DFT results

Crystal & Space group & Case & Theory & Electronic specific heat coefficient [mJ/(mol K²)] & observed \\
\hline
CoGe$_{2}$Al$_{6}$ & P$\bar{6}$2m, no. 189 & - & PBEsol+DMFT & 4.428 & - \\
Cr2NiCu & P4/mmm & - & PBEsol+DMFT & 16.596 & - \\
Lu5FeAg4 & P4/mmm & on the lattice of Sc5FeAg4 & PBEsol+DMFT & 15.56 & - \\
HfTaV$_{2}$S$_{8}$ & P2/m, no. 10 & freestanding sheet, 1L nanosheet & PBEsol+DMFT & 62.17 & - \\
paramontroseite VO$_{2}$ & Pnma, no. 62 & [001] axis strained uniaxially by -1% & PBEsol+DMFT & 27.249 & - \\
BaLaNi$_{2}$P$_{2}$ & P$\bar{3}$m1, no. 164 & fixed BaLaNi$_{2}$As$_{2}$ cell & PBEsol+DMFT & 7.632 & - \\
NiAgCu$_{4}$ & P$\bar{3}$m1, no. 164 & - & PBEsol+DMFT & 9.684 & - \\
HfIrFeB$_{2}$ & I$\bar{4}$m2, no. 119 & - & PBEsol+DMFT & 8.880 & - \\
Zn$_{2}$SbTi$_{3}$O$_{8}$ & R$\bar{3}$m, no. 166 & ε$_{biax}$ = -1% in the (10$\bar{1}$0) plane & PBEsol+DMFT & 22.86 & - \\
TiWC & P31m & - & PBEsol+DMFT & 3.771 & - \\
PdCoO$_{2}$ delafossite & - & at 2.5 gigapascals & PBEsol+DMFT & 1.396 & PdCoO2 (R-3m) at ambient pressure: Sommerfeld coefficient 1.28 mJ/(mol K²) \\
NbAsSe & Immm & - & PBEsol+DMFT & 4.419 & - \\
Ba$_{2}$NiSbO$_{6}$ & Fm$\bar{3}$m, no. 225 & - & PBEsol+DMFT & 11.31 & - \\
TaWIr$_{3}$Co$_{3}$ & Amm2, no. 38 & - & PBEsol+DMFT & 20.112 & - \\
V2MoS6 & P-1 & - & PBEsol+DMFT & 26.667 & - \\
PdNi3 & C2/m & (010) surface, 5.2 Å film & PBEsol+DMFT & 143.84 & - \\
HfV2In4 & I4/mmm & - & PBEsol+DMFT & 9.989 & - \\
NiSiP$_{2}$ & P3m1, no. 156 & (11$\bar{2}$0) surface plane, slab thickness = 3.4 Å & PBEsol+DMFT & 9.440 & - \\
VMnNiGa & F$\bar{4}$3m, no. 216 & - & PBEsol+DMFT & 14.396 & - \\
Ca$_{3}$Co$_{4}$Ga$_{2}$ & C2/m, no. 12 & (001) surface plane, slab thickness = 7.7 Å & PBEsol+DMFT & 170.01 & - \\
Rh$_{2}$CdHg$_{3}$ & Cmmm, no. 65 & - & PBEsol+DMFT & 5.214 & - \\
Ta$_{4}$WMo & P4/mmm, no. 123 & (110) surface plane, slab thickness = 4.5 Å & PBEsol+DMFT & 18.246 & - \\
Ta2W3Ru4 & P-3m1 & - & PBEsol+DMFT & 27.333 & - \\
W$_{2}$HfMoS$_{8}$ & P3m1, no. 156 & - & PBEsol+DMFT & 2.42 & - \\
TiCu$_{2}$Al$_{2}$ & I4/mmm, no. 139 & - & PBEsol+DMFT & 11.225 & - \\
Ti$_{2}$PS$_{2}$ & R$\bar{3}$m, no. 166 & - & PBEsol+DMFT & 6.920 & - \\
NbIrLi & P$\bar{6}$2m, no. 189 & - & PBEsol+DMFT & 4.884 & - \\
V6N & P-31m & on the lattice of Mn6N & PBEsol+DMFT & 27.685 & - \\
CaLaCo$_{4}$As$_{4}$ & P4/mmm, no. 123 & (101) surface plane, slab thickness = 3.7 Å & PBEsol+DMFT & 91.43 & - \\
Be4ZrTi & Immm & - & PBEsol+DMFT & 8.124 & - \\
NiCu$_{2}$ & I4/mmm, no. 139 & - & PBEsol+DMFT & 6.555 & - \\
TiCo6Si6 & P6/mmm & (10-11) surface, 3.6 Å film & PBEsol+DMFT & 79.88 & - \\